Calculated properties

When orthorhombic Zn3Cd2O5 (Imm2) is calculated with PET-OMAD-S (machine-learned potential), the Tr(κL)/3 at 300 K is 10.21 W m⁻¹ K⁻¹ and the lattice thermal conductivity (κxx + κyy + κzz)/3 at 300 K with one isotope per element is 10.65 W m⁻¹ K⁻¹.
When orthorhombic CaSrBa2 (Imm2) is calculated with DFT (PBEsol), the density of states N(E) averaged over approximately EF ± 0.4 eV is 1.409 states/eV per atom.
We ran rVV10 on HfPtS2Se2 (Cm) (on the lattice of HfSnS2Se2) and found that its calculated direct gap Eg,dir is 0.645 eV.
We ran DFT (r2SCAN) on rhombohedral HfH2Te (R3m) (at 300 K) and found that its upper cut-off frequency enclosing 50% of the integrated spectral thermal conductivity κ(ω) is 67 1/cm and its upper cut-off frequency enclosing 90% of the integrated spectral thermal conductivity κ(ω) is 123 1/cm.
We ran r²SCAN+U on tetragonal AlCoMg30O32 (P4/mmm) and found that its convex hull distance ΔE_hull is 32 meV/atom and its D_calc is 3.71 g/cm^3.
When tetragonal VN (I4_1md) is calculated with DFT (r2SCAN), the ∂Eg/∂p is 0.2 meV/GPa, the calculated band-gap deformation potential dE_g/d ln V is -0.08 eV, the calculated V(∂Eg^dir/∂V) is 0.25 eV and the bulk modulus B is 356 GPa. When VN (B1, Fm-3m) is measured, the bulk modulus is 268 GPa (film on MgO substrate).
We ran r²SCAN+U+rVV10 on rhombohedral CrCo2KCl8 (R-3) and found that its me* is 26.00 m0.
We ran DFT (r2SCAN) on tetragonal Pd2Gd2O5 (P4_2/m) (remark: without LO-TO splitting) and found that its highest-frequency Γ mode without LO–TO splitting is 604 1/cm.
When Cu(001) on La2SiO5(−101) (X1 oxyorthosilicate structure) is calculated with r²SCAN+rVV10, the interface spacing is 1.83 Å.
When a substitutional C impurity at the O site in rutile HfO2 (P4_2/mnm) is calculated with r²SCAN with HSE06 band edges (remark: further charges may be stable), the (4+/0) CTL above the VBM is 2.57 eV, the (4+/0) CTL below the CBM is 3.06 eV, the (0/1−) CTL above the VBM is 2.62 eV, the (0/1−) CTL below the CBM is 3.01 eV, the (1−/2−) CTL above the VBM is 3.25 eV and the (1−/2−) CTL below the CBM is 2.39 eV.
When NaRuCl6 (R-3m) is calculated with r²SCAN+rVV10, the me* is 4.40 m0.
When triclinic W2O13P3 (P-1) is calculated with r²SCAN+U shifted to the HSE06 gap, the calculated blueshift of the absorption onset from the bandgap is 1.28 eV, the E_onset (direct absorption, α = 10/μm) is 4.31 eV, the direct optical absorption coefficient α at λ = 589 nm is 0.22 per μm and the photovoltaic efficiency limit of a 0.5 μm film from direct optical transitions is 7.3 %.
We ran r²SCAN+rVV10 on tetragonal Sn2CsBr5 (I4/mcm) and found that its volume is 33.8 Å³ per atom. As measured, it has a volume of 34.36 Å³/atom (diffraction).
When monoclinic C5H6OS2 (P2_1/c) is calculated with r²SCAN+rVV10, the convex hull distance ΔE_hull is 149 meV/atom, the cohesive energy Ec is 4.57 eV/atom and the D_calc is 1.60 g/cm^3.
We ran DFT (PBEsol) on hexagonal Al3Cu2Sr (P6/mmm) and found that its lowest zone-center optical phonon frequency (negative if imaginary) is 111.0 1/cm.
We ran DFT (r2SCAN) on orthorhombic Cu5CsSe3 (Pmma) and found that its C44 is 5.7 GPa, its C55 is 11.4 GPa and its C66 is 11.9 GPa.